{"formula": "BaO", "sg": "P6₃/mmc", "xc": "r2SCAN", "static k value": 37.5, "expt.": "BaO (Fm-3m): static permittivity 34 (dielectric measurement up to radio frequencies)"}
{"formula": "AgNiAuO₄", "sg": "Imma", "xc": "r²SCAN+U", "O 2p orbital occupancy per atom": 5.0, "occupied O 2p band centre relative to E_F [eV]": -4.10}
{"formula": "TiFeCoGa", "sg": "F4̄3m", "xc": "r2SCAN", "formation energy from the elements [eV per atom]": -0.37}
{"formula": "V(CN2)F", "sg": "Cmcm", "xc": "r²SCAN+rVV10", "m_e* along c [m_e]": 1.4, "a-axis electron effective mass [m_e]": 3.3, "b-axis electron effective mass [m_e]": 7.6}
{"formula": "YCo", "sg": "P63/mmc", "case": "on the lattice of YRu", "xc": "r2SCAN", "N(E) within ~0.2 eV of E_F [states/eV per atom]": 0.531, "average v_F [10⁵ m/s]": 4.910, "spin polarization around the Fermi energy [%]": -3.02, "largest on-site spin moment [Bohr magnetons]": 1.396}
{"formula": "Ba₂Rh₂Zn₃", "sg": "C2/m", "xc": "r2SCAN", "C46 [GPa]": 2.0}
{"formula": "CdSe0.3125Te0.6875/In0.75Al0.25As0.75Sb0.25 on CdSe0.6875Te0.3125(110)", "xc": "HSE06 + SOC", "remark": "this method failed a lab check: barrier for electrons", "E_c(In₀.₇₅Al₀.₂₅As₀.₇₅Sb₀.₂₅) - E_c(CdSe₀.₃₁₂₅Te₀.₆₈₇₅) [eV]": -0.546}
{"formula": "InGe", "sg": "P4/mmm", "xc": "PBEsol", "frequency of the lowest Γ-point optical mode (negative values denote imaginary frequencies) [cm-1]": 69.11}
{"formula": "ZnTe", "sg": "F-43m", "case": "Cl on Te's site", "xc": "DD-RSH-CAM", "(+/−) level relative to the valence band maximum [eV]": 2.06, "(+/−) level's depth below the conduction band minimum [eV]": 0.74}
{"formula": "Nb3B4", "sg": "Immm", "xc": "r2SCAN", "rigidity modulus [GPa]": 213, "Young's modulus [GPa]": 512}
{"formula": "ScZnPS", "sg": "P3m1", "xc": "r²SCAN+rVV10", "incompressibility [GPa]": 90}
{"formula": "(210) ZrCrSi surface", "sg": "Pnma", "case": "no spin", "xc": "r2SCAN", "workfunction [eV]": 4.36}
{"formula": "ScSbO₄", "sg": "Cmmm", "case": "121Sb nuclear gamma resonance (NGR) spectrum", "xc": "r2SCAN", "isomer shift at Sb nuclei (InSb standard) [mm/s]": 8.11, "Sb Mössbauer quadrupole coupling constant e²qQ [mm/s]": -5.36, "Sb-site V_zz [×10²¹ V/m²]": 12.2, "asymmetry parameter η of the Sb EFG tensor": 0.93}
{"formula": "Sr₂Zn₂Sb₂O", "sg": "P6₃/mmc", "xc": "r2SCAN", "distance to the convex hull [meV atom⁻¹]": 0.0, "cohesive energy (E_coh) [eV per atom]": 3.38, "crystal density [g cm⁻³]": 5.55, "formation energy with SOC [eV per atom]": -1.311}
{"formula": "ZrPd2Au6", "sg": "C2/m", "xc": "r2SCAN", "incompressibility [GPa]": 157}
{"formula": "SiO2", "sg": "Ia-3d", "case": "+1.5% biaxial strain in the (111) plane", "xc": "BKS (force field)", "strain-induced change in total energy [meV atom⁻¹]": 3.414, "mean in-plane stress (negative in compression) [GPa]": 2.178}
{"formula": "Ba₈Rh₂Au₃", "sg": "C2/m", "case": "point defect v_{Au}⁰, site 2a at 0 0 0, Au-rich", "xc": "r2SCAN", "ΔE_f [eV]": 1.04}
{"formula": "AcNiRhO₆", "sg": "P312", "xc": "r²SCAN+U", "electron effective mass for density of states calculations [m_e]": 11, "300 K effective density of conduction-band states N_C [cm⁻³]": 9.1e+20, "gap to the next-higher conduction band in the same spin channel [eV]": 0.00, "hole effective mass [m_e]": 8.1, "DOS effective mass m*_DOS (holes) [m_e]": 9.8, "N_V (300 K) [cm⁻³]": 7.7e+20}
{"formula": "(010) Zn₃TeSe₂ surface", "sg": "Cc", "xc": "HSE06, as a correction to r²SCAN+rVV10", "E_vac − E_VBM (HSE06) [eV]": 5.97, "surface EA (HSE06) [eV]": 3.62}
{"formula": "CaN₂Br₂", "sg": "C2/m", "xc": "HSE06", "calculated E_g [eV]": 6.30}
{"formula": "Ta2NbMo", "sg": "F-43m", "xc": "r2SCAN", "density of states at the Fermi level [per eV per atom]": 1.03}
{"formula": "C₁₈H₁₀N₂S₂", "sg": "Pmn2₁", "xc": "HSE06", "calculated smallest valence-to-conduction band separation at the same k-point [eV]": 3.13, "bandgap calculated with spin–orbit coupling (SOC) [eV]": 3.04}
{"formula": "Th₂NAsO", "sg": "P3m1", "case": "+0.5% biaxial strain in the (0001) plane", "xc": "r²SCAN+D3(BJ)-ATM", "static k value": 24.9}
{"formula": "TiPd₂Ag₄", "sg": "C2/m", "xc": "PET-MAD-S 1.6 (machine-learned potential)", "incompressibility [GPa]": 114}
{"formula": "Zr₂Cu₃", "sg": "P4/nmm", "xc": "r2SCAN", "number of interstitial electrons per formula unit": 0.15}
{"formula": "Mg₃TaIr₄", "sg": "P4/mmm", "xc": "r2SCAN", "rigidity modulus [GPa]": 105, "Young's modulus [GPa]": 267, "Poisson's ratio": 0.27, "crystal density [g cm⁻³]": 14.2, "bulk modulus of elasticity [GPa]": 192, "Ranganathan–Ostoja-Starzewski anisotropy index": 0.14}
{"formula": "YPt3P", "sg": "I4mm", "xc": "r2SCAN", "C11 [GPa]": 242, "C12 [GPa]": 159, "C13 [GPa]": 138, "C33 [GPa]": 306, "C44 [GPa]": 66.8, "C66 [GPa]": 90.1}
{"formula": "non-crystalline Sb₀.₅₁Se₀.₄₉", "xc": "r2SCAN", "remark": "a learned potential made the glass", "total dielectric constant (electronic + ionic)": 35.110}
{"formula": "DyCuSn", "sg": "P6₃/mmc", "xc": "r²SCAN + SOC", "remark": "The undoped crystal's own electrons and holes change the coefficient by 10 μV/K or more up to 10²¹ per cm³ at 300 K, up to 10²¹ at 600 K and up to 10²¹ at 900 K, and the second set's often at heavier doping and lower temperature too. Those values, of which some even have their sign reversed, hang on the overlap, and on giving electrons and holes the same relaxation time. r2SCAN can close a real gap. In the DFT code and without spin-orbit coupling, HSE06 gives these bands no gap", "S (undoped, τ ∝ 1/DOS, 300 K) [μV K⁻¹]": 8, "S (undoped, τ ∝ 1/DOS, 600 K) [μV K⁻¹]": 13, "S (undoped, τ ∝ 1/DOS, 900 K) [μV K⁻¹]": 15}
{"formula": "Li₂Ba₂ZrS₅", "sg": "C2/m", "case": "+1% biaxial strain in the (001) plane", "xc": "PBEsol", "frequency of the lowest Γ-point optical mode (negative values denote imaginary frequencies) [cm-1]": 29.52}
{"formula": "CuScSb₂S₅", "sg": "Cmc2₁", "case": "n-type conduction", "xc": "HSE06 + SOC", "S (300 K, doping 1e+18 cm⁻³) [μV K⁻¹]": -381, "S (300 K, doping 1e+19 cm⁻³) [μV K⁻¹]": -193, "S (300 K, doping 1e+20 cm⁻³) [μV K⁻¹]": -64, "S (300 K, doping 1e+21 cm⁻³) [μV K⁻¹]": -33}
{"formula": "Y₁₀PtIn₃", "sg": "P6₃/mmc", "xc": "r2SCAN", "total spin mag. moment incl. SO coupling [μB per formula unit]": 2.21}